When LaAu2Al (space group Pnma) is calculated with DFT (r2SCAN), the energy of formation is -0.79 eV/atom. When SmZnGa (space group P63/mmc) is calculated with DFT (r2SCAN), the nearest neighbours (Zn–Ga) is 2.54 Å and the nearest neighbours (Sm–Zn) is 3.16 Å. When Nb3Te4 (space group P63/m) is calculated with DFT (PBEsol), the bulk modulus is 69 GPa. Measurements on it find a bulk modulus of 70 GPa (synchrotron powder X-ray diffraction in a diamond anvil cell). When BiGa2Al(BO3)4 (space group C2) is calculated with DFT (r2SCAN), the nearest neighbours (B–O) is 1.36 Å, the nearest neighbours (Al–O) is 1.88 Å, the nearest neighbours (Ga–O) is 1.92 Å and the nearest neighbours (Bi–O) is 2.37 Å. When Ca2LaAg3 (space group P4/mmm) is calculated with DFT (r2SCAN), the shear modulus is 16.5 GPa, the Young's modulus is 43.9 GPa, the Poisson ratio is 0.33, the density is 5.79 g/cm³, the hydrostatic bulk modulus is 42.5 GPa and the universal anisotropy index is 0.43. We ran DFT (r2SCAN) on PrAuGe (space group P63mc) and found that its shear modulus is 44.3 GPa, its Young's modulus is 114 GPa, its Poisson ratio is 0.29, its density is 9.79 g/cm³, its hydrostatic bulk modulus is 85.3 GPa and its universal anisotropy index is 0.50. We ran G0W0 with spin-orbit coupling on Hf3Ti2GeO12 (space group I41/a) and found that its calculated band gap is 5.31 eV. We ran DFT (PBEsol) on rhodium diselenide (space group Pnma) and found that its resistivity at 300 K (a) is 130 μΩ cm, its resistivity at 300 K (b) is 94 μΩ cm and its resistivity at 300 K (c) is 94 μΩ cm. We ran DFT (r2SCAN) on ZrPd8In2 (space group C2/m) and found that its absorption of a small sphere in water (400 to 700 nm) is 14 μm²/μm³ and its absorption of a small sphere in water (700 to 1350 nm) is 5.3 μm²/μm³. We ran r2SCAN with HSE06 band edges on largely disordered Tl3Ru on amorphous Al2O3 with 7 O/nm² between them (remark: a learned potential made the glass; doubtful) and found that its hole barrier is 3.006 eV. We ran DFT (r2SCAN) on Ag4AsSe5 (space group I4) and found that its states at the Fermi level per eV per atom of its element (Ag 4d) is 0.25, its states at the Fermi level per eV per atom of its element (As 4s) is 0.13, its states at the Fermi level per eV per atom of its element (As 4p) is 0.12 and its states at the Fermi level per eV per atom of its element (Se 4p) is 0.77. We ran r2SCAN+SOC on negative charge carriers (e⁻) in SbOF3 (space group P-1) and found that its highest power factor over relaxation time (300 K) is 3.6 ×10¹⁰ W/(m K² s), its highest power factor over relaxation time (600 K) is 9.7 ×10¹⁰ W/(m K² s) and its highest power factor over relaxation time (900 K) is 17 ×10¹⁰ W/(m K² s).